Simulation summary

- C7NBrF4 [Pna21, orthorhombic]: r2SCAN+rVV10 volume 13.5 Å3/atom [experiment: volume = 14.34 Å³/atom (180 K, diffraction)]
- Ti2MoNi [P4/mmm, tetragonal]: HSE06 bulk modulus K 172 GPa
- LaMgFeSnO6 [Pc]: r2SCAN+U largest sphere-integrated spin magnetic moment 3.98 Bohr magnetons, stabilization energy of the best altermagnetic state over the best competing magnetic state -3.0 meV per magnetic atom
- Ni4CdP3 [Imm2, orthorhombic]: r²SCAN volume 12.9 Å3/atom
- RuPtNi2Al4 [P4mm, tetragonal], neutral Al vacancy (next to 6 Al, 4 Ni and 4 Pt), 32-atom supercell, elemental reference states: PBEsol E_form 1.98 eV
- La2Pd4AuSn3 [P-4m2, tetragonal]: r²SCAN dNN(Pd–Sn) 2.58 Å, dNN(Pd–Au) 2.70 Å, dNN(La–Pd) 3.43 Å
- W3S2Te4 [P3m1, trigonal]: rev-vdW-DF2 theoretical density 8.887 g cm⁻³, average nearest-neighbor distance 2.636 Å, unit cell dimension a 3.399 Å, cell length c 21.02 Å, avg. NN distance at the W site (6 neighbors) 2.636 Å
- Hg6Zn11FeSe18 [P31m]: HSE06 (remark: doubtful: the run may have ended in a false, metastable or unconverged electronic or spin state) computed maximum bandgap in the neighbourhood of the Fermi energy 0.602 eV, computed HOMO-LUMO gap 0.602 eV
- MnAuBr6 [C2/m]: r2SCAN+U+rVV10 hole effective mass at 5° from [101] 2.1 m₀, b-axis hole mass mh,b 2.9 m₀, hole effective mass at 13° from [10−1] 4.6 m₀
- Sr3ScRhO6 [R-3c, rhombohedral], for T = 300 K: r²SCAN third-order anharmonic force in classically sampled thermal configurations as a percent of the harmonic force 14, % of heat-carrying phonon scattering from 4ph processes 6, percentage of lattice thermal conductivity from wave-like tunnelling 7
- AcSiSe3 [P21/c]: r2SCAN+rVV10 theoretical density 5.94 g cm⁻³, ΔE vs. competing phases -91 meV/atom, cohesive energy 4.86 eV per atom
- HfMoNb2Ge2 [I4mm, tetragonal]: r²SCAN volume 17.4 Å3/atom
- Y6GeC2Se3 [C2/m, monoclinic]: r²SCAN principal component of the electric field gradient at the germanium site 5.23 ×10²¹ V/m², ηQ(Ge) 0.52, absolute value of the nuclear quadrupole coupling constant of germanium 24.8 MHz, maximum germanium nuclear quadrupole resonance (NQR) frequency 4.04 MHz, principal component of the electric field gradient at the carbon site -0.34 ×10²¹ V/m², ηQ(C) 0.76
- AcAt3 [P63/m, hexagonal], (0001) face, film 7.4 angstroms in thickness: HSE06 computed minimum direct band gap 2.979 eV
- La3CuGaSe7 [P63, hexagonal]: r2SCAN+rVV10 ΔHf -1.66 eV per atom
- Ta2Nb3Mo2 [C2/m, monoclinic]: r²SCAN ρ × λ (worst axis) 8.07 ×10⁻¹⁶ Ω m²
- W3Mo [Pm-3n], (110) surface: r2SCAN+rVV10 surface energy σ 4.07 J/m2
- RbMn5S8 [P1]: r²SCAN energy above hull (E_hull) 14 meV/atom, cohesive energy 3.89 eV per atom, theoretical density 3.66 g cm⁻³
- BaNiH4 [Cmcm, orthorhombic]: r²SCAN theoretical density 4.83 g cm⁻³, ΔE vs. competing phases 33 meV/atom, cohesive energy 3.06 eV per atom, D(EF) 0.03 per eV per atom
- In2ZrF6 [C2/m, monoclinic], -1% uniaxial deformation along [100]: PET-MAD-S 1.6 (machine-learned potential) volume 19.3 Å3/atom
- Tl2Y2US6 [C2/m, monoclinic]: r2SCAN+rVV10 computed band-gap energy 0.89 eV
- rubidium disilicate [C2/c, monoclinic], free carriers (electrons): r2SCAN + SOC thermoelectric power (TEP) at 600 K with doping of 1e+18 per cubic centimetre -493 μV K⁻¹, thermoelectric power (TEP) at 600 K with doping of 1e+19 per cubic centimetre -298 μV K⁻¹, thermoelectric power (TEP) at 600 K with doping of 1e+20 per cubic centimetre -124 μV K⁻¹
- La2HfRh3As4 [P-4m2, tetragonal]: r²SCAN ΔHf -1.10 eV per atom
- P63/mmc TaS2(0001) on Fm-3m ThGe(100): r2SCAN+rVV10 work of separation (WoS) 1.38 J/m2, shortest distance across the interface 2.48 Å, interfacial contact potential 2.27 eV
- Bi2CN2O2 [P-3m1, trigonal], under biaxial strain of +2.4% in the (10-10) plane: HSE06 volume 15.9 Å3/atom
- Ca4PdGe [C2/c]: r²SCAN ρ × λ (worst axis) 49.7 ×10⁻¹⁶ Ω m²
- AgPbFeF6 [P42nm, tetragonal]: r2SCAN+U shifted to the HSE06 gap refractive index for 589 nm light polarised normal to the c axis 1.69, c-axis refractive index at 589 nm 1.73
- Cs2LiInCl6 [R-3m, rhombohedral]: r2SCAN+rVV10 Cs root mean square displacement (1D RMSD) at 298 K 0.151 Å, Li root mean square displacement (1D RMSD) at 298 K 0.178 Å, In root mean square displacement (1D RMSD) at 298 K 0.112 Å, Cl root mean square displacement (1D RMSD) at 298 K 0.146 Å
- Cu2GeTeS2 [Imm2]: r²SCAN dNN(Ge–S) 2.25 Å, dNN(Cu–S) 2.30 Å, dNN(Cu–Te) 2.61 Å
- CrNi2 [Cmcm, orthorhombic]: r²SCAN ⟨V_Bader⟩(Cr) 10.0 Å3, ⟨V_Bader⟩(Ni) 11.6 Å3
- AgBi4F13 [I-4, tetragonal], O dopant on a F site, Wyck. 2c, x/a = 0, y/b = 0.5, z/c = 0.25: r2SCAN with HSE06 band edges (remark: further charges may be stable) number of unpaired electrons per defect of charge 0 1, number of unpaired electrons per defect of charge -1 0.00
- MnRh4Ir [Cmmm, orthorhombic]: r²SCAN interband imaginary permittivity ε″ at 0.5 eV 181, interband imaginary permittivity ε″ at 0.75 eV 113, interband imaginary permittivity ε″ at 1 eV 83, interband imaginary permittivity ε″ at 1.25 eV 65, interband imaginary permittivity ε″ at 1.5 eV 54, interband imaginary permittivity ε″ at 2 eV 37